DFT results

NiSbS in Pmn2₁
functional: DFT-r2SCAN
remark: metallic, and in good metals electrons carry most of the heat
bulk/shear modulus ratio: 2.01
speed of sound (longitudinal): 4.90 km/s
S-wave velocity VS: 2.68 km/s
average sound velocity: 2.99 km/s
Debye temperature TD: 339 K
minimum phonon thermal conductivity: 0.83 W/(m K)
lab value: NiSbS (P213): Debye temperature = 310 K (calorimetric, low-temperature heat capacity)